Crystal, Symmetry, Functional, Result, measured
BaNi2In8O15, Cmc21, HSE06, max. abs. magnetic moment per Ni atom (within atomic spheres) 1.70 μB, -
TaV2O6, P1, HSE06, max. abs. magnetic moment per V atom (within atomic spheres) 1.49 μB, -
Ag3FeF8, P1, HSE06, max. abs. magnetic moment per Fe atom (within atomic spheres) 4.06 μB; max. abs. magnetic moment per Ag atom (within atomic spheres) 0.62 μB; max. abs. magnetic moment per F atom (within atomic spheres) 0.18 μB, -
Cs2AgCrCl6, Fm-3m, HSE06, max. abs. magnetic moment per Cr atom (within atomic spheres) 2.81 μB, -
Li8NbO6, P-1, HSE06, max. abs. magnetic moment per Nb atom (within atomic spheres) 0.47 μB, -
Cu2NiPSe4, P1, HSE06, max. abs. magnetic moment per Ni atom (within atomic spheres) 0.91 μB, -
LiAg3Ir2O6, C2/m, HSE06, max. abs. magnetic moment per Ir atom (within atomic spheres) 0.51 μB, -
CoVBr6, C2/m, HSE06, max. abs. magnetic moment per Co atom (within atomic spheres) 2.65 μB; max. abs. magnetic moment per V atom (within atomic spheres) 1.08 μB, -
SrAg3Co4O12, Im-3, HSE06, max. abs. magnetic moment per Co atom (within atomic spheres) 1.88 μB, -
Cu4NiSe4, I-42m, HSE06, max. abs. magnetic moment per Ni atom (within atomic spheres) 1.29 μB, -
Ba2MoO4, Immm, HSE06, max. abs. magnetic moment per Mo atom (within atomic spheres) 0.98 μB, -
SrCo(PO4)2, P-1, HSE06, max. abs. magnetic moment per Co atom (within atomic spheres) 2.62 μB; max. abs. magnetic moment per O atom (within atomic spheres) 0.16 μB, -
PbMo(BO3)2, R-3, HSE06, max. abs. magnetic moment per Mo atom (within atomic spheres) 1.15 μB, -
KNa2ThF8, I-4m2, HSE06, max. abs. magnetic moment per F atom (within atomic spheres) 0.13 μB, -
Mg3Fe2O5, P-1, HSE06, max. abs. magnetic moment per Fe atom (within atomic spheres) 3.44 μB, -
vanadium(III) oxyfluoride, P21, HSE06, max. abs. magnetic moment per V atom (within atomic spheres) 1.52 μB, -
vanadium(II) phosphate, P21/c, HSE06, max. abs. magnetic moment per V atom (within atomic spheres) 2.27 μB, -
Rb2NiIO6, C2/m, HSE06, max. abs. magnetic moment per Ni atom (within atomic spheres) 0.87 μB; max. abs. magnetic moment per O atom (within atomic spheres) 0.10 μB, -
Y2Te, C2/m, HSE06, max. abs. magnetic moment per Y atom (within atomic spheres) 0.26 μB, -
CaCrO3, P-1, HSE06, max. abs. magnetic moment per Cr atom (within atomic spheres) 1.64 μB, "CaCrO3 (orthorhombic GdFeO3-type perovskite, Pnma): ordered moment 1.38 μB (powder, for Cr, 1.8 K, zero-field muon spin rotation)"
U3O6S2, Amm2, HSE06, max. abs. magnetic moment per U atom (within atomic spheres) 0.88 μB, -
SrNi2F6, P-31m, HSE06, max. abs. magnetic moment per Ni atom (within atomic spheres) 1.76 μB, -
Ba4CaU3O12, C2/m, HSE06, max. abs. magnetic moment per U atom (within atomic spheres) 1.58 μB, -
Rb3Mn2Br2Cl5, I4/mmm, HSE06, max. abs. magnetic moment per Mn atom (within atomic spheres) 4.46 μB, -
Co2IO6, P2/m, HSE06, max. abs. magnetic moment per Co atom (within atomic spheres) 3.04 μB; max. abs. magnetic moment per O atom (within atomic spheres) 0.11 μB, -
LiTlCuF6, P-31c, HSE06, max. abs. magnetic moment per Cu atom (within atomic spheres) 0.83 μB, -
Na-ordered gamma-NaCo2O4, -, HSE06, max. abs. magnetic moment per Co atom (within atomic spheres) 1.04 μB, "Na0.5CoO2 (alloy, Pmmn): ordered moment 0.34 μB (for Co, Co1 site (larger moment), low temperature, neutron diffraction)"
CsHgN, C2/m, HSE06, max. abs. magnetic moment per N atom (within atomic spheres) 0.12 μB, -
Ba3Fe2TiO9, P63mc, HSE06, max. abs. magnetic moment per Fe atom (within atomic spheres) 4.00 μB; max. abs. magnetic moment per O atom (within atomic spheres) 0.11 μB, -
FeInO2Cl2, Pmm2, HSE06, max. abs. magnetic moment per Fe atom (within atomic spheres) 4.00 μB, -
Bi2NiSbO8, Cmmm, HSE06, max. abs. magnetic moment per Ni atom (within atomic spheres) 1.70 μB, -
C4H12Cl9NW3, P-3m1, HSE06, max. abs. magnetic moment per W atom (within atomic spheres) 0.65 μB, -